crystal & symmetry & system & functional & result & experimental value \\
\hline
cubic AlZnIr2 & Fm-3m & - & PBEsol, quasi-harmonic to first order, at constant pressure, with the electrons' part, if any & Cp at 300 K (PBEsol) 94.0 J/(mol K) & - \\
cubic Ir3Hf & Pm-3m & - & PBEsol & lowest Γ-point phonon frequency excluding acoustic modes (imaginary reported as negative) 135.0 cm^-1; isotropically averaged linear thermal expansion coefficient (TEC) at 300 K 6.455 ppm/K; average Grüneisen parameter at 300 K 2.215; constant-pressure heat capacity at 300 K 99.08 J/(mol K); entropy (298.15 K) 144.24 J/(mol K) & - \\
tetragonal NbTiSr2O5S & P4mm & - & PBEsol, harmonic & ω_upper/ω_lower for the first phonon band gap (PBEsol, 1 if none) 1; E_ZPE from PBEsol phonons 54.9 meV/atom; vibrational entropy at 298 K (PBEsol) 229 J/(mol K) & - \\
HfFeSi & Pnma & - & PBEsol & lowest Γ-point phonon frequency excluding acoustic modes (imaginary reported as negative) 103.8 cm^-1; isotropically averaged linear thermal expansion coefficient (TEC) at 300 K 6.513 ppm/K; average Grüneisen parameter at 300 K 1.473; constant-pressure heat capacity at 300 K 67.56 J/(mol K); entropy (298.15 K) 80.31 J/(mol K) & - \\
YHgBi & P4/nmm & - & a learned potential, harmonic, at constant volume, on a structure that the potential relaxed and DFT didn't & harmonic vibrational heat capacity at T = 298 K using a machine-learning force field (MLFF) 73.5 J/(mol K) & - \\
fcc Ca & - & - & PBEsol & entropy (298.15 K) 42.29 J/(mol K) & standard entropy 41.6 J/(mol K) (298.15 K) \\
orthorhombic IrMgGe & Pnma & - & a learned potential, quasi-harmonic to first order, at constant pressure, on a structure that the potential relaxed and DFT didn't & molar heat capacity Cp at 300 K using a machine-learning force field 71.1 J/(mol K) & - \\
orthorhombic BaAg2O4 & Fmmm & - & a learned potential, harmonic, on a structure that the potential relaxed and DFT didn't & MLIP ratio of the top to the bottom of the first phonon gap (1 if gapless) 1.4; zero-point vibrational energy (ZPVE) from a machine-learning interatomic potential 57.3 meV/atom; MLIP vibrational entropy S_vib at 298 K 175.7 J/(mol K) & - \\
cubic SrF2 & Fm-3m & - & PET-OMAD-S (machine-learned potential) & lowest Γ-point phonon frequency excluding acoustic modes (imaginary reported as negative) 212.5 cm^-1; isotropically averaged linear thermal expansion coefficient (TEC) at 300 K 18.93 ppm/K; average Grüneisen parameter at 300 K 1.762; constant-pressure heat capacity at 300 K 70.20 J/(mol K); entropy (298.15 K) 82.92 J/(mol K) & linear thermal expansion coefficient 18.4 10⁻⁶/K (fluorite, 300 K), Grüneisen parameter 1.62 (298 K, from thermal expansion, thermal and elastic data), heat capacity 69.9 J/(mol K) (polycrystal, cast), standard entropy 82.13 J/(mol K) (298 K) \\
ScAuAl & P-62c & - & PBEsol, quasi-harmonic to first order, at constant pressure, with the electrons' part, if any & Cp at 300 K (PBEsol) 71.7 J/(mol K) & - \\
rock-salt SrSe & Fm-3m & - & PBEsol & isotropically averaged linear thermal expansion coefficient (TEC) at 300 K 14.45 ppm/K; average Grüneisen parameter at 300 K 1.459; constant-pressure heat capacity at 300 K 49.42 J/(mol K); entropy (298.15 K) 81.42 J/(mol K) & - \\
hexagonal AuSrSb & P63/mmc & - & PBEsol & entropy (298.15 K) 143.19 J/(mol K) & - \\
tetragonal W2TaMo & P4/mmm & - & PBEsol & entropy (298.15 K) 127.56 J/(mol K) & - \\
hexagonal CuLi2P & P63/mmc & - & PBEsol & lowest Γ-point phonon frequency excluding acoustic modes (imaginary reported as negative) 69.14 cm^-1; isotropically averaged linear thermal expansion coefficient (TEC) at 300 K 16.37 ppm/K; average Grüneisen parameter at 300 K 1.127; constant-pressure heat capacity at 300 K 86.52 J/(mol K); entropy (298.15 K) 92.56 J/(mol K) & - \\
Re6CuSn3As11 & R3m & element: Sn & a learned potential, harmonic, on a structure that the potential relaxed and DFT didn't & MLIP ratio of the top to the bottom of the first phonon gap (1 if gapless) 1.03; zero-point vibrational energy (ZPVE) from a machine-learning interatomic potential 32.6 meV/atom; MLIP vibrational entropy S_vib at 298 K 668 J/(mol K); MLIP-predicted mean tin phonon frequency 153 cm^-1; √⟨u²⟩ per Cartesian direction for Sn at T = 298 K (machine-learned force field) 0.068 angstrom & - \\
tetragonal BaCsSF & P4/nmm & - & r2SCAN, harmonic, at constant volume & lattice specific heat at 298 K in the harmonic approximation (r2SCAN) 96.8 J/(mol K) & - \\
AlBP2 & P-4m2 & - & PBEsol & entropy (298.15 K) 65.40 J/(mol K) & - \\
KCuZn2S3 & P42/mmc & element: K & PBEsol, harmonic & ω_upper/ω_lower for the first phonon band gap (PBEsol, 1 if none) 1; E_ZPE from PBEsol phonons 31.7 meV/atom; vibrational entropy at 298 K (PBEsol) 255.5 J/(mol K); average K vibrational frequency (PBEsol) 59 cm^-1; average force constant of the K atoms from DFT-PBEsol 9 N/m & - \\
tetragonal SrLi2As2 & I4/mmm & - & PBEsol, harmonic, at constant volume & vibrational heat capacity at 298 K from PBEsol harmonic phonon calculations 112.0 J/(mol K) & - \\
hexagonal Ga2Sr & P6/mmm & - & PET-OMAD-S (machine-learned potential) & lowest Γ-point phonon frequency excluding acoustic modes (imaginary reported as negative) 79.94 cm^-1; isotropically averaged linear thermal expansion coefficient (TEC) at 300 K 24.86 ppm/K; linear thermal expansion coefficient perpendicular to the c axis at 300 K 25.81 ppm/K; linear thermal expansion coefficient parallel to the c axis at 300 K 22.95 ppm/K; average Grüneisen parameter at 300 K 1.727; constant-pressure heat capacity at 300 K 75.33 J/(mol K) & - \\
rock-salt LiBr & Fm-3m & - & PBEsol & isotropically averaged linear thermal expansion coefficient (TEC) at 300 K 43.37 ppm/K; average Grüneisen parameter at 300 K 1.913; constant-pressure heat capacity at 300 K 50.60 J/(mol K); entropy (298.15 K) 71.84 J/(mol K) & linear thermal expansion coefficient 49.8 10⁻⁶/K (300 K), Grüneisen parameter 1.88 (NaCl structure, 298 K, thermal expansion data), heat capacity 48.9 J/(mol K) (300 K), standard entropy 74.1 J/(mol K) (cubic, 298 K) \\
tetragonal Sn2Ru4La & I4/mcm & element: Sn & PET-MAD, harmonic, on a structure that the potential relaxed and DFT didn't & MLIP ratio of the top to the bottom of the first phonon gap (1 if gapless) 1.03; zero-point vibrational energy (ZPVE) from a machine-learning interatomic potential 25.0 meV/atom; MLIP vibrational entropy S_vib at 298 K 274.4 J/(mol K); MLIP-predicted mean tin phonon frequency 135 cm^-1; MLIP-predicted mean force constant ⟨k⟩ of Sn atoms 161 N/m; √⟨u²⟩ per Cartesian direction for Sn at T = 0 K (machine-learned force field) 0.038 angstrom & - \\
rhombohedral ScLuLa2O6 & R3 & - & PBEsol, harmonic, at constant volume & vibrational heat capacity at 298 K from PBEsol harmonic phonon calculations 207 J/(mol K) & - \\
tetragonal TcLaSi3 & I4mm & - & PET-MAD, quasi-harmonic to first order, at constant pressure, on a structure that the potential relaxed and DFT didn't & molar heat capacity Cp at 300 K using a machine-learning force field 114.5 J/(mol K) & - \\